Simulation summary

compound & space group & theory & result & experiment \\
\hline
CrMn$_2$Rh & P4/mmm & DFT-r2SCAN & E above hull 47 meV/atom; cohesive energy of the solid 4.14 eV/atom; electronic density of states at the Fermi level N(E$_F$) 0.22 per eV per atom; unrenormalized Sommerfeld coefficient γ$_0$ 2.04 mJ/(mol K²); density ρ 7.90 g/cm^3 & - \\
CaCu$_3$Ru$_4$O$_{12}$ & Im$\bar{3}$ & DFT-r2SCAN & E above hull 5 meV/atom; cohesive energy of the solid 4.93 eV/atom; electronic density of states at the Fermi level N(E$_F$) 0.31 per eV per atom; unrenormalized Sommerfeld coefficient γ$_0$ 14.4 mJ/(mol K²); density ρ 6.75 g/cm^3 & Sommerfeld coefficient 92 mJ/(mol K²) (above 2 K, from the low-temperature heat capacity, on a polycrystal) \\
EuAu$_2$AlSi & P4/nmm & DFT-r2SCAN & E above hull 0.0 meV/atom; cohesive energy of the solid 4.15 eV/atom; electronic density of states at the Fermi level N(E$_F$) 0.50 per eV per atom; unrenormalized Sommerfeld coefficient γ$_0$ 5.85 mJ/(mol K²); density ρ 10.07 g/cm^3; formation energy per atom including spin-orbit coupling -0.725 eV/atom & - \\
SrSc$_2$Ir$_9$ & R$\bar{3}$m & DFT-r2SCAN & E above hull 97 meV/atom; cohesive energy of the solid 6.61 eV/atom; electronic density of states at the Fermi level N(E$_F$) 1.05 per eV per atom; unrenormalized Sommerfeld coefficient γ$_0$ 29.6 mJ/(mol K²); density ρ 15.44 g/cm^3; formation energy per atom including spin-orbit coupling -0.471 eV/atom & - \\
Sc$_4$SiTe$_2$S & P2/m & DFT-r2SCAN & E above hull 20 meV/atom; cohesive energy of the solid 4.95 eV/atom; electronic density of states at the Fermi level N(E$_F$) 0.43 per eV per atom; unrenormalized Sommerfeld coefficient γ$_0$ 8.16 mJ/(mol K²); density ρ 4.63 g/cm^3; formation energy per atom including spin-orbit coupling -1.414 eV/atom & - \\
Y3IrSn & Cmcm & DFT-r2SCAN & E above hull 101 meV/atom; cohesive energy of the solid 5.31 eV/atom; electronic density of states at the Fermi level N(E$_F$) 0.81 per eV per atom; unrenormalized Sommerfeld coefficient γ$_0$ 9.55 mJ/(mol K²); density ρ 7.08 g/cm^3; formation energy per atom including spin-orbit coupling -0.752 eV/atom & - \\
RbPdH$_2$ & Cmcm & DFT-r2SCAN & E above hull 0.0 meV/atom; cohesive energy of the solid 2.69 eV/atom; electronic density of states at the Fermi level N(E$_F$) 0.14 per eV per atom; unrenormalized Sommerfeld coefficient γ$_0$ 1.36 mJ/(mol K²); density ρ 3.96 g/cm^3 & - \\
CoNi$_7$ & Fm$\bar{3}$m & DFT-r2SCAN & E above hull 11 meV/atom; cohesive energy of the solid 4.66 eV/atom; electronic density of states at the Fermi level N(E$_F$) 1.00 per eV per atom; unrenormalized Sommerfeld coefficient γ$_0$ 18.96 mJ/(mol K²); density ρ 9.23 g/cm^3 & - \\
Au$_5$In$_2$Sn$_2$ & C2/m & DFT-r2SCAN & E above hull 30 meV/atom; cohesive energy of the solid 3.32 eV/atom; electronic density of states at the Fermi level N(E$_F$) 0.31 per eV per atom; unrenormalized Sommerfeld coefficient γ$_0$ 6.66 mJ/(mol K²); density ρ 12.51 g/cm^3; formation energy per atom including spin-orbit coupling -0.163 eV/atom & - \\
Ti$_2$Cu$_3$Si & P6$_3$/mmc & DFT-r2SCAN & E above hull 11 meV/atom; cohesive energy of the solid 4.66 eV/atom; electronic density of states at the Fermi level N(E$_F$) 0.42 per eV per atom; unrenormalized Sommerfeld coefficient γ$_0$ 5.94 mJ/(mol K²); density ρ 6.56 g/cm^3 & - \\
MnTa$_2$NbS$_8$ & Pmm2 & r²SCAN+rVV10 & E above hull 69 meV/atom; cohesive energy of the solid 5.35 eV/atom; electronic density of states at the Fermi level N(E$_F$) 0.42 per eV per atom; unrenormalized Sommerfeld coefficient γ$_0$ 11.8 mJ/(mol K²); density ρ 5.55 g/cm^3; formation energy per atom including spin-orbit coupling -1.057 eV/atom & - \\
CrB-type NdGa & - & DFT-r2SCAN & E above hull 0.0 meV/atom; electronic density of states at the Fermi level N(E$_F$) 0.78 per eV per atom; unrenormalized Sommerfeld coefficient γ$_0$ 3.70 mJ/(mol K²); density ρ 6.74 g/cm^3; total moment (4f moments not included) 0.28 μB per formula unit & - \\
CoPd$_2$ & Pnma & DFT-r2SCAN & E above hull 33 meV/atom; cohesive energy of the solid 4.30 eV/atom; electronic density of states at the Fermi level N(E$_F$) 0.60 per eV per atom; unrenormalized Sommerfeld coefficient γ$_0$ 4.26 mJ/(mol K²); density ρ 10.78 g/cm^3 & - \\
Sr10Fe10O27 & Pmm2 & r²SCAN+U & E above hull 34 meV/atom; electronic density of states at the Fermi level N(E$_F$) 0.09 per eV per atom; unrenormalized Sommerfeld coefficient γ$_0$ 9.9 mJ/(mol K²); density ρ 5.36 g/cm^3 & - \\
NiP & Cmc21 & DFT-r2SCAN & E above hull 45 meV/atom; cohesive energy of the solid 4.46 eV/atom; electronic density of states at the Fermi level N(E$_F$) 0.37 per eV per atom; unrenormalized Sommerfeld coefficient γ$_0$ 1.76 mJ/(mol K²); density ρ 6.08 g/cm^3 & - \\
Sr$_4$Cu & Pm$\bar{3}$m & DFT-r2SCAN & E above hull 47 meV/atom; cohesive energy of the solid 2.20 eV/atom; electronic density of states at the Fermi level N(E$_F$) 0.78 per eV per atom; unrenormalized Sommerfeld coefficient γ$_0$ 9.25 mJ/(mol K²); density ρ 2.93 g/cm^3 & - \\
Hf$_3$RhZn$_2$ & P4/mmm & DFT-r2SCAN & E above hull 31 meV/atom; cohesive energy of the solid 5.03 eV/atom; electronic density of states at the Fermi level N(E$_F$) 0.39 per eV per atom; unrenormalized Sommerfeld coefficient γ$_0$ 5.52 mJ/(mol K²); density ρ 12.16 g/cm^3; formation energy per atom including spin-orbit coupling -0.451 eV/atom & - \\
CaMg4Ge3 & P4/mmm & DFT-r2SCAN & E above hull 37 meV/atom; cohesive energy of the solid 2.99 eV/atom; electronic density of states at the Fermi level N(E$_F$) 0.17 per eV per atom; unrenormalized Sommerfeld coefficient γ$_0$ 3.20 mJ/(mol K²); density ρ 3.37 g/cm^3 & - \\
HfCrGa5 & P4/mmm & DFT-r2SCAN & E above hull 57 meV/atom; cohesive energy of the solid 3.66 eV/atom; electronic density of states at the Fermi level N(E$_F$) 0.31 per eV per atom; unrenormalized Sommerfeld coefficient γ$_0$ 5.11 mJ/(mol K²); density ρ 8.22 g/cm^3; formation energy per atom including spin-orbit coupling -0.227 eV/atom & - \\
Sc$_3$Mo$_2$Ge$_4$ & Pnma & DFT-r2SCAN & E above hull 44 meV/atom; cohesive energy of the solid 4.96 eV/atom; electronic density of states at the Fermi level N(E$_F$) 0.59 per eV per atom; unrenormalized Sommerfeld coefficient γ$_0$ 12.60 mJ/(mol K²); density ρ 6.59 g/cm^3 & - \\
MgRuZn$_6$ & C2/m & DFT-r2SCAN & E above hull 79 meV/atom; cohesive energy of the solid 2.20 eV/atom; electronic density of states at the Fermi level N(E$_F$) 0.27 per eV per atom; unrenormalized Sommerfeld coefficient γ$_0$ 5.04 mJ/(mol K²); density ρ 7.52 g/cm^3 & - \\
Rb$_3$PaU$_2$Se$_6$ & C2/m & r²SCAN+rVV10 & E above hull 8 meV/atom; cohesive energy of the solid 4.72 eV/atom; electronic density of states at the Fermi level N(E$_F$) 0.44 per eV per atom; unrenormalized Sommerfeld coefficient γ$_0$ 12.6 mJ/(mol K²); density ρ 6.37 g/cm^3; formation energy per atom including spin-orbit coupling -1.575 eV/atom & - \\
Sc$_3$Ni$_4$Si$_4$ & Immm & DFT-r2SCAN & E above hull 63 meV/atom; cohesive energy of the solid 5.29 eV/atom; electronic density of states at the Fermi level N(E$_F$) 0.50 per eV per atom; unrenormalized Sommerfeld coefficient γ$_0$ 13.0 mJ/(mol K²); density ρ 5.03 g/cm^3 & - \\
RhCuZnGa & F-43m & DFT-r2SCAN & E above hull 75 meV/atom; cohesive energy of the solid 3.76 eV/atom; electronic density of states at the Fermi level N(E$_F$) 0.39 per eV per atom; unrenormalized Sommerfeld coefficient γ$_0$ 3.68 mJ/(mol K²); density ρ 9.53 g/cm^3 & - \\
HfCo2Au & P4/mmm & DFT-r2SCAN & E above hull 154 meV/atom; cohesive energy of the solid 5.01 eV/atom; electronic density of states at the Fermi level N(E$_F$) 0.28 per eV per atom; unrenormalized Sommerfeld coefficient γ$_0$ 2.68 mJ/(mol K²); density ρ 14.46 g/cm^3; formation energy per atom including spin-orbit coupling -0.229 eV/atom & - \\
CaMg2Ag3 & P4/mmm & DFT-r2SCAN & E above hull 33 meV/atom; cohesive energy of the solid 2.56 eV/atom; electronic density of states at the Fermi level N(E$_F$) 0.38 per eV per atom; unrenormalized Sommerfeld coefficient γ$_0$ 5.40 mJ/(mol K²); density ρ 5.61 g/cm^3 & - \\
CuInSe$_2$ & P3m1 & r²SCAN+rVV10 & E above hull 67 meV/atom; cohesive energy of the solid 3.52 eV/atom; electronic density of states at the Fermi level N(E$_F$) 0.11 per eV per atom; unrenormalized Sommerfeld coefficient γ$_0$ 1.00 mJ/(mol K²); density ρ 5.76 g/cm^3 & CuInSe2 (I-42d): cohesive energy 3.239 eV per atom (heat of atomization), density 5.75 g/cm³ \\
Mo2RuSi & Immm & DFT-r2SCAN & E above hull 90 meV/atom; cohesive energy of the solid 5.82 eV/atom; electronic density of states at the Fermi level N(E$_F$) 0.52 per eV per atom; unrenormalized Sommerfeld coefficient γ$_0$ 4.92 mJ/(mol K²); density ρ 9.49 g/cm^3 & - \\
Ni$_2$SbTe$_3$ & C2/m & DFT-r2SCAN & E above hull 45 meV/atom; cohesive energy of the solid 3.31 eV/atom; electronic density of states at the Fermi level N(E$_F$) 0.59 per eV per atom; unrenormalized Sommerfeld coefficient γ$_0$ 8.40 mJ/(mol K²); density ρ 7.51 g/cm^3; formation energy per atom including spin-orbit coupling -0.194 eV/atom & - \\
YRh$_2$Zn & P4/mmm & DFT-r2SCAN & E above hull 14 meV/atom; cohesive energy of the solid 4.79 eV/atom; electronic density of states at the Fermi level N(E$_F$) 0.38 per eV per atom; unrenormalized Sommerfeld coefficient γ$_0$ 3.60 mJ/(mol K²); density ρ 9.19 g/cm^3 & - \\
Bi$_4$Co$_6$O$_{19}$ & R3 & r²SCAN+U & E above hull 135 meV/atom; electronic density of states at the Fermi level N(E$_F$) 0.21 per eV per atom; unrenormalized Sommerfeld coefficient γ$_0$ 13.9 mJ/(mol K²); density ρ 7.92 g/cm^3; formation energy per atom including spin-orbit coupling -0.921 eV/atom & - \\
Ce$_3$Cu$_4$Sn$_4$ & Immm & DFT-r2SCAN & E above hull 0.0 meV/atom; cohesive energy of the solid 4.22 eV/atom; electronic density of states at the Fermi level N(E$_F$) 0.37 per eV per atom; unrenormalized Sommerfeld coefficient γ$_0$ 9.6 mJ/(mol K²); density ρ 7.84 g/cm^3; formation energy per atom including spin-orbit coupling -0.537 eV/atom & - \\